Simulation summary

According to r2SCAN+rVV10, RbK2Ag3Bi2 (R-3m) has an E above hull of 0.0 meV atom⁻¹, an atomization energy per atom of 2.48 eV/atom, a mass per unit volume of 5.92 g/cm3 and a heat of formation with spin-orbit effects included of -0.310 eV/atom.
At the DFT-r2SCAN level, Cu3Al2 (R-3m) shows a CIELAB lightness L* of 83, a CIE a* of 0.00, a colour coordinate b* of -1 and a C* (CIELAB color) of 1.
According to DFT-r2SCAN, Sr2MgSbO6 (R-3, No. 148) has an O atomic magnetic moment μ(O) of 0.16 μ_B.
At the DFT-r2SCAN level, BaAgIn2Sn (I4mm, No. 107) shows a bulk modulus of 46 GPa.
According to DFT-HSE06, ordered Sn0.4Si0.2Ge0.4 (C2/m, No. 12) has a calculated electronic band gap of 0.00 eV.
At the TASK level, Ca2SrUO6 (R-3) (remark: doubtful) shows a hole effective mass (harmonic mean over directions) of 2.354 m0.
At the r2SCAN+rVV10 level, a (101)-oriented surface of CuCd2GaTe4 (I-42m, No. 121) (outermost layer half a plane of Cu, subsurface Te) shows a specific surface energy of 0.49 J/m^2.
Experiment gives CuCrO2 (R-3m) a thermal conductivity of 5.5 W/(m K) (polycrystal, 300 K). At the Boltzmann equation in r2SCAN level, 3R-CuCrO2 (temperature: 300) (remark: without scattering by spins) shows a κ_l,avg at T = 300 K (r²SCAN) of 66.8 W m-1 K-1, a minimum over directions of the lattice thermal conductivity κ_l at 300 K from r2SCAN Boltzmann transport of 60.08 W m-1 K-1 and a highest-to-lowest directional ratio of lattice thermal conductivity κ_l at 300 K obtained by solving the BTE with r2SCAN force constants of 1.34.
According to PET-OMAD-S (machine-learned potential), KScS2 (R-3m, No. 166) has a formation energy from the elements of -1.82 eV/atom.
According to SevenNet-l3i5 (machine-learned potential), KRbLi2ZrTe4 (P2) has a volume per atom of 35.7 Å³/atom.
At the DFT-r2SCAN level, ThB2C (R-3m, No. 166) (remark: metallic, and in good metals electrons carry most of the heat) shows a bulk-to-shear modulus ratio of 1.44, a longitudinal speed of sound of 6.34 km s⁻¹, a shear sound velocity of 3.81 km s⁻¹, an average acoustic velocity of 4.21 km s⁻¹, a Debye temperature of 542 K and a κ_min of 1.4 W m-1 K-1.
At the DFT-r2SCAN level, Hf3NbC4 (R-3m, No. 166) shows a closest Nb–C contact distance of 2.27 Å and a closest Hf–C contact distance of 2.30 Å.
At the GFN1-xTB (tight binding) level, Ga3InP3Sb (Amm2) shows a Θ_D (elastic) of 300.5 K.
At the DFT-HSE06 level, InGa3Sb2As2 (Amm2, No. 38) (remark: without LO-TO splitting) shows an ω_max(Γ) of 236 cm^-1.
According to DFT-r2SCAN, a (110)-oriented surface of Fe3S (I-4, No. 82) (outermost layer 2 Fe, subsurface S) has a specific surface energy of 0.13 J/m^2.
According to MEAM (force field), delta-Al3Ni2 (+2.25% shear strain between [0001] and [11-20]) has a lowest Γ-point phonon frequency excluding acoustic modes (imaginary reported as negative) of 201.0 cm^-1.